DFT results

Crystal; Space group; System; Method; Remark; Result; experimental value
trigonal NbRbCsF6; P-31c; -; r2SCAN meta-GGA; -; "energy above hull 41 meV/atom; cohesive energy 4.69 eV/atom; density 3.72 g/cm³"; -
tetragonal Pd3AuY2; P4mm; -; DFT (PBEsol); -; "density 10.15 g/cm³; mean distance to the nearest neighbour 2.905 Å; lattice constant a 3.571 Å; lattice constant c 8.898 Å; mean distance from the Pd site to its 10 nearest neighbours 2.929 Å"; -
monoclinic SnIrAs; P21/c; -; HSE06 hybrid DFT; -; calculated band gap 0.00 eV; -
rhombohedral NbHf2N2; R-3m; -; OFR2; -; volume 13.3 Å³ per atom; -
monoclinic C8H24Cl2N2O; C2/c; -; r2SCAN+rVV10; -; distance to the next valence band 0.00 eV; -
monoclinic ErN3O9; P21/c; -; r2SCAN+rVV10; -; "elastic constant (C11) 53.0 GPa; elastic constant (C12) 20.5 GPa; elastic constant (C13) 14.3 GPa; elastic constant (C22) 103 GPa; elastic constant (C23) 6.4 GPa; elastic constant (C33) 48.6 GPa"; -
YAG (YAG); -; -; r2SCAN meta-GGA; -; volume 10.8 Å³ per atom; volume = 10.83 Å³/atom (diffraction)
trigonal ScNa3Br6; P-31c; -; r2SCAN+rVV10; -; mean electron effective mass 20.00 electron masses; -
trigonal ScAgSe2; P-3m1; -; r2SCAN meta-GGA; -; "mean phonon frequency (Ag) 58 cm-1; mean phonon frequency (Sc) 189 cm-1; mean phonon frequency (Se) 137 cm-1"; -
Sc2Ti2Sb2N; I4/mmm; 121Sb Mössbauer spectrum; r2SCAN meta-GGA; -; "isomer shift against InSb (Sb) 1.99 mm/s; quadrupole coupling (Sb) 0.52 mm/s; field gradient Vzz (Sb) -1.18 ×10²¹ V/m²"; -
rhombohedral PtBa2; R-3m; -; HSE06 hybrid DFT; -; volume 46.3 Å³ per atom; -
SrMg9Au2; I41/amd; -; r2SCAN meta-GGA; -; "plasma frequency 3.45 eV; rms Fermi velocity 4.76 ×10⁵ m/s; resistivity times mean free path 21.7 ×10⁻¹⁶ Ω m²; lowest plasma frequency 2.50 eV; highest plasma frequency 3.83 eV; resistivity times mean free path along best axis 18.2 ×10⁻¹⁶ Ω m²"; -
tetragonal Mg2GeSiAs4; I-4; cell parameters taken from Mg2SnSiAs4; CAM-B3LYP; -; lowest optical phonon at the zone centre (negative if imaginary) 100.3 cm⁻¹; -
VGaO3; C2/c; random-alloy phase; r2SCAN+U; -; volume 9.9 Å³ per atom; -
rhombohedral BaSnF6 (barium hexafluorostannate); R-3; -; r2SCAN meta-GGA; -; "bulk over shear modulus 1.63; longitudinal sound speed 3.85 km/s; transverse sound speed 2.24 km/s; mean sound speed 2.48 km/s; Debye temperature 302 K; minimum lattice thermal conductivity 0.78 W/(m K)"; -
tetragonal SnGaAgTe4; I-4; -; r2SCAN and r2SCAN+rVV10; signs depend on the cell's orientation; "electrons' part of the Pockels coefficient (r41) -6.83 pm/V; electrons' part of the Pockels coefficient (r63) -7.11 pm/V; electrons' part of the Pockels coefficient (r51) 2.16 pm/V; electrons' part of the Pockels coefficient (r13) 2.25 pm/V"; -
monoclinic (NH4)2PaF7 (ammonium heptafluoroprotactinate); P21/c; -; r2SCAN+rVV10; -; "electrons per atom (filled shells, N 2p) 4.2; band centre from the valence band top (filled shells, N 2p) -5.25 eV; electrons per atom (filled shells, H 1s) 0.4; band centre from the valence band top (filled shells, H 1s) -5.33 eV; electrons per atom (filled shells, Pa 6d) 1.3; band centre from the valence band top (filled shells, Pa 6d) -2.73 eV"; -
tetragonal Sc4CSb2; I4/mmm; -; r2SCAN meta-GGA; -; "electrons per atom (filled shells, Sc 3d) 1.9; band centre from the Fermi level (filled shells, Sc 3d) -2.58 eV; electrons per atom (filled shells, C 2p) 3.5; band centre from the Fermi level (filled shells, C 2p) -3.15 eV; electrons per atom (filled shells, Sb 5s) 1.6; band centre from the Fermi level (filled shells, Sb 5s) -10.16 eV"; -
Tutton salt Cs2Mn(SeO4)2·6H2O; -; -; r2SCAN+U; -; "bulk over shear modulus 2.93; longitudinal sound speed 3.35 km/s; transverse sound speed 1.62 km/s; mean sound speed 1.82 km/s; Debye temperature 233 K; minimum lattice thermal conductivity 0.68 W/(m K)"; -
orthorhombic SnZrMg14; Amm2; -; r2SCAN meta-GGA; -; formation energy -0.03 eV per atom; -
RhTe2/1L GeSe; -; -; r2SCAN+rVV10 with HSE06 band edges; this method failed a lab check: a barrier's change between two contacts, against spectra; "electron barrier 1.54 eV; hole barrier 0.334 eV"; -
monoclinic PuCdLi2Cl8; P2/m; -; r2SCAN+rVV10; -; volume 23.9 Å³ per atom; -
TiBeB; P63/mmc; (10-14) surface; r2SCAN meta-GGA; -; surface energy 2.84 J/m²; -
monoclinic TlKMg2Cs2Te4; Cm; -; AM05; -; formation energy -0.93 eV per atom; -
SnS; P4/nmm; (001) surface, 17.2 Å film; HISS+SOC; -; surface ionization energy 4.72 eV; SnS (Pnma): surface ionisation energy = 4.71 eV (single crystal, 300 K, XPS)
orthorhombic InLaPo2; Amm2; -; r2SCAN+rVV10; -; "electrons per atom (filled shells, In 5p) 1.6; band centre from the valence band top (filled shells, In 5p) -3.81 eV; electrons per atom (filled shells, Po 6p) 4.3; band centre from the valence band top (filled shells, Po 6p) -2.83 eV"; -
orthorhombic NiTa2TeSe4; Cmcm; -; HSE06 hybrid DFT; -; calculated band gap with spin-orbit coupling 0.00 eV; -
tetragonal Co2B (dicobalt boride); I4/mcm; -0.5% uniaxial deformation along [110]; DFT (PBEsol); -; mean transverse strain 0.179 %; -
orthorhombic Mo2O11P2; Pnma; point defect Sb_{Mo}, 4c position, (x, y, z) = (-0.0, 0.25, 0.22), growth chemical potentials minimizing the defect's E_form; r2SCAN with HSE06 band edges; -; "formation energy with Fermi level at valence band top (charge +2) 0.38 eV; formation energy with Fermi level at valence band top (charge +1) 1.41 eV; formation energy with Fermi level at valence band top (charge 0) 3.17 eV; formation energy with Fermi level at valence band top (charge -1) 5.94 eV"; -
orthorhombic Pd3B; Pnma; point defect Cu_{Pd} (13-fold site), 1 out of 24; DFT (PBEsol); -; density of states within about 0.4 eV of the Fermi level 0.383 states/eV per atom; -
Hf2C; Pnma; -; r2SCAN meta-GGA; -; "interband ε2 (3 eV) 9.1; interband ε2 (5 eV) 8.6"; -
Al0.75Mg0.25O1.18N0.13 glass; -; -; r2SCAN+rVV10; "a learned potential made the glass; this method failed its lab check; its conductivities tend to be low"; "Allen-Feldman thermal conductivity at 300 K 1.54 W/(m K); thermal diffusivity at 300 K 0.619 mm²/s"; -